DFT results

[OFR2] Mn2FeCo (Pmm2), at 4 GPa: mean atomic volume = 9.9 A^3/atom
[HISS] HfAl2Mn3 (P4/mmm): mean atomic volume = 17.1 A^3/atom
[TM] aluminum gallium telluride (AlGaTe5) (I-4): mean atomic volume = 30.2 A^3/atom
[PBEsol] tin zinc selenide (SnZn4Se5) (I-4): mean atomic volume = 24.7 A^3/atom
[r2SCAN] protactinium tantalum oxide (PaTaO5) (C2/c): mean atomic volume = 14.2 A^3/atom
[MACE-MPA-0+D3(BJ) (machine-learned potential)] H3PSe4 (Cm): mean atomic volume = 23.4 A^3/atom
[MACE-MPA-0 (machine-learned potential)] intermetallic TaRhCo (P63/mmc): mean atomic volume = 13.9 A^3/atom
[r²SCAN+U] PbCuHgO4 (Imma): mean atomic volume = 13.8 A^3/atom
[r²SCAN+rVV10] silver zinc indium selenide (AgZnInSe3) (I-42d): mean atomic volume = 25.7 A^3/atom
[PBEsol] LaBiO2Te (I4mm): mean atomic volume = 20.6 A^3/atom
[r²SCAN+rVV10] HgAsS2Br (P21/m): mean atomic volume = 26.2 A^3/atom
[AM05] intermetallic HfAuAg (I4mm): mean atomic volume = 17.8 A^3/atom
[r2SCAN] NbWCo4 (F-43m): mean atomic volume = 12.7 A^3/atom
[r2SCAN] Hf7S12 (P-1): mean atomic volume = 21.3 A^3/atom
[r2SCAN] barium nickel palladium oxide (Ba2NiPdO6) (R3): mean atomic volume = 14.6 A^3/atom
[r2SCAN] ordered Ba0.75Ca0.25O (Amm2): mean atomic volume = 20.1 A^3/atom
[r²SCAN+rVV10] C2H6N10 (P-1): mean atomic volume = 9.2 A^3/atom; vs measured: volume = 9.70 Å³/atom (150 K, diffraction)
[HSE06] iron niobium oxide (FeNbO4) (F222): mean atomic volume = 12.3 A^3/atom; vs measured: FeNbO4 (P2/c): volume = 10.82 Å³/atom (diffraction)
[r²SCAN+U] scandium chromium oxide (ScCrO3) (Pnma): mean atomic volume = 10.0 A^3/atom
[PBEsol] SiO2 (Ibam), -1.2% [100] uniaxial strain: mean atomic volume = 13.2 A^3/atom; vs measured: unstrained SiO2 (P3121): volume = 12.62 Å³/atom (diffraction)
[SevenNet-l3i5 (machine-learned potential)] ordered LaTe0.5S0.5 (R-3m): mean atomic volume = 29.7 A^3/atom
[LDA] rubidium manganese selenide (RbMnSe2) (I-4m2): mean atomic volume = 25.9 A^3/atom
[r2SCAN] Be7Al8ReSi8N24 (P1): mean atomic volume = 9.2 A^3/atom
[r2SCAN] chromium rhenium nitride (CrRe3N2) (Amm2): mean atomic volume = 11.4 A^3/atom